Simulation summary

Within r²SCAN+rVV10, RbYbCl3 (space group P6_3/mmc, no. 194) is found to have a volume of 30.0 Å^3/atom. Lu2Cu(SO4)2(TeO3)2 (space group P-1) (at 300 K) was studied in r2SCAN meta-GGA, where its median group velocity vg of the heat carriers in the most thermally resistive direction equals 1.3 km s⁻¹ and its median lifetime of the phonons responsible for heat conduction along the hardest heat-flow direction equals 9.9 ps. Within HSE06 hybrid DFT, As incorporated on Ge or Si sites at the boundary between the Si0.75Ge0.25 layer and the underlying Si(110) (areal density 1.19 × 10¹⁴ cm⁻²) (remark: the alloy is an ordered stand-in) is found to have an energy on the substitutional site in the interior of Si relative to the main interface site of 0.03 eV, an energy change on moving the impurity from the main interface site to the Ge site in the first atomic layer of Si0.75Ge0.25 of 0.00 eV, a site energy when replacing germanium in the second atomic layer of Si0.75Ge0.25, with the main interface site taken as zero of 0.00 eV and an energy at the Ge site in bulk Si0.75Ge0.25 relative to the main interface site of -0.02 eV. BeSi2B2 (space group I-42d, no. 122) was studied in r2SCAN meta-GGA, where its volume equals 10.6 Å^3/atom. YC (space group C2/m, no. 12) was studied in r²SCAN+rVV10, for the best-conducting or the mean polarisation (remark: above a zero of ε1 at 2.05 eV that is too damped to count), where its lowest plasmon energy (best-conducting or mean polarization) equals 13.69 eV. Within r²SCAN+rVV10, recoil-free γ-ray resonance absorption by gadolinium-155 in GdAt2Cl (space group C2/m, no. 12) is found to have a Gd IS (vs. SmPd3 source) of 0.53 mm/s, a quadrupole coupling eQV_zz at the Gd site of -1.85 mm/s, an EFG Vzz (Gd) of -4.21 ×10²¹ V/m² and an EFG asymmetry (Gd) of 0.88. Hf_Y (site 1 of 2) in hexagonal YGaO3 (space group P6_3cm, no. 185) (1-in-6 replacement) was studied in mBEEF (remark: doubtful: it includes the strain energy of another functional's geometry), where its substitution energy E_sub equals 1.65 eV. Within r²SCAN+rVV10, Na2LiGdI6 (space group C2, no. 5) is found to have a net magnetization of 0.70 Bohr magnetons per atom. Within r2SCAN meta-GGA, Zr2SnO2 (space group I4/mmm) is found to have a volumetric mass density of 6.93 g/cm^3, a decomposition energy (negative if stable) of 136 meV per atom, a cohesive energy of the solid of 6.41 eV/atom and a total DOS at the Fermi energy of 0.43 per eV per atom. Experiment gives NbTe2 (P-3m1) a = 3.66 Å (nanostructure). Experiment gives unstrained NbTe2 (C2/m) a density of 7.6 g/cm³. 1T-NbTe2 (space group P-3m1, no. 164) ([11-20] axis strained uniaxially by +1.5%) was studied in r²SCAN+D3(BJ), where its lattice constant a equals 3.693 Å, its unit cell dimension c equals 6.821 Å, its volumetric mass density equals 7.110 g/cm^3, its ⟨dNN⟩ equals 2.794 Å, its minimum first-shell distance around Nb equals 2.794 Å and its first-shell Nb bond distance (max.) equals 2.803 Å. SrCuIn5 (space group I4/mmm, no. 139) was studied in r2SCAN meta-GGA, where its volume equals 25.6 Å^3/atom. Within r²SCAN+rVV10, amorphous Al78Ti22 oxide (remark: a learned potential made the glass) is found to have a specific mass of 3.35 g/cm^3. Co2IrGa3 (space group P4/mmm) was studied in r2SCAN meta-GGA, where its density of states at the Fermi energy including spin-orbit interaction equals 0.25 per eV per atom. Within r²SCAN+rVV10, Pb2ZrO5 (space group P21/c) is found to have a volumetric mass density of 8.44 g/cm^3, a decomposition energy (negative if stable) of 32 meV per atom and a cohesive energy of the solid of 5.42 eV/atom. Within sX-LDA, InAlBi2 (space group I-42d, no. 122) is found to have a calculated VBM–CBM gap of 0.00 eV. Within r²SCAN+rVV10 with HSE06 band edges, Fm-3m NdS(100) on P21/m TiS3(001) (remark: this method failed a lab check: a barrier's change between two metals on one substrate; 4f levels left out) is found to have an electron injection barrier of 0.13 eV and a hole injection barrier of 0.96 eV. A (116) slab of TiCu2P (space group I4_1/amd, no. 141) was studied in r2SCAN meta-GGA, where its surface formation energy equals 1.37 J/m^2. Within r2SCAN meta-GGA, Ta8NbMo2 (space group C2/m, no. 12) is found to have a Re(ε) at 633 nm of -0.97 and an imaginary relative permittivity (2nk) at 633 nm of 17. O vacancy in La3CoWO6S3 (space group P63/m) was studied in r²SCAN with HSE06 band edges (remark: further charges may be stable), where its no. of unpaired electrons for defect charge +2 equals 0.00 and its no. of unpaired electrons for defect charge +1 equals 1. When LuTaO4 (M'-type fergusonite, P2/a, P2/c) is measured, the electronic permittivity is 4.18 (ceramic, 300 K, infrared reflectivity fit). LuTaO4 (space group I4_1/a, no. 88) was studied in r2SCAN meta-GGA, where its high-frequency dielectric constant equals 4.37, its ionic part of the relative permittivity equals 17.5, its refractive index equals 2.09, its linear birefringence equals 0.059, its reflectivity below the band gap equals 0.124 and its electronic polarisability equals 8.98 Å³ per formula unit. Within r2SCAN meta-GGA, FeN (space group F-43m, no. 216) is found to have a largest site-resolved magnetic moment of 3.18 Bohr magnetons, a magnetisation μ0M of 0.00 T and an energy of the lowest non-ferromagnetic order relative to the ferromagnetic state of -261 meV per magnetic atom. Within r2SCAN meta-GGA, LiIrGe (space group P4/nmm) is found to have a Re(ε) at 633 nm of 16 and an imaginary relative permittivity (2nk) at 633 nm of 16. Holes in Ca2PN3 (space group Cmce) was studied in HSE06 + spin-orbit coupling, where its absolute Seebeck coefficient S(T = 300 K) at doping level N = 1e+18 cm⁻³ equals 579 uV/K, its absolute Seebeck coefficient S(T = 300 K) at doping level N = 1e+19 cm⁻³ equals 382 uV/K, its absolute Seebeck coefficient S(T = 300 K) at doping level N = 1e+20 cm⁻³ equals 189 uV/K and its absolute Seebeck coefficient S(T = 300 K) at doping level N = 1e+21 cm⁻³ equals 47 uV/K. RbTh2(PO4)3 (space group C2/c, no. 15) was studied in r2SCAN meta-GGA, where its bulk modulus B0 equals 96 GPa. Within r2SCAN meta-GGA, Ba4IrO6 (space group R-3c) is found to have an a-axis thermal pressure coefficient at room temperature of 3.0 MPa/K, a thermal pressure coefficient along the b axis at room temperature of 3.0 MPa/K and a thermal pressure slope ∂Pth/∂T along c at room temperature of 2.9 MPa/K. Within PET-MAD-S 1.6 (machine-learned potential), Cd3Sn3Se2Te4 (space group C2/m, no. 12) is found to have a formation energy of -0.40 eV/atom. A (101) slab of Cu6AgGa6 (space group Immm, no. 71) was studied in r2SCAN meta-GGA, where its surface formation energy equals 0.92 J/m^2. Within DFT (PBEsol), Zn_Ga in La2Ni2Ga (space group C2/c, no. 15) (1-in-6 replacement) is found to have a substitution energy E_sub of 0.67 eV. Within DFT (PBEsol), TaNiGe (space group P-6m2, no. 187) is found to have a min. optical phonon freq. at Γ (imag. as negative) of 82.53 1/cm. Within r2SCAN meta-GGA, SrRh2SnAs (space group P4/nmm, no. 129) is found to have a ħω_p (intraband, unscreened) of 3.89 eV, an unscreened plasma energy (minimum over polarisation directions) of 3.27 eV, a lowest plasmon frequency of 13.48 eV, a −ε′/ε″ (633 nm) of 0.23, a fraction of incident sunlight absorbed by an opaque specimen of 41 % and a visible light transmittance of a 10 nm film of 36 %. Gd2Si2O7 (space group P2_1/c, no. 14) was studied in r2SCAN meta-GGA, where its root-mean-square displacement of Gd along one axis at 0 K equals 0.032 Å, its root-mean-square displacement of Si along one axis at 0 K equals 0.040 Å and its root-mean-square displacement of O along one axis at 0 K equals 0.059 Å. Within r²SCAN+rVV10, Rb3TaPoSe3 (space group R3m, no. 160) is found to have an occupied Se 4p band center relative to the valence band maximum of -1.45 eV.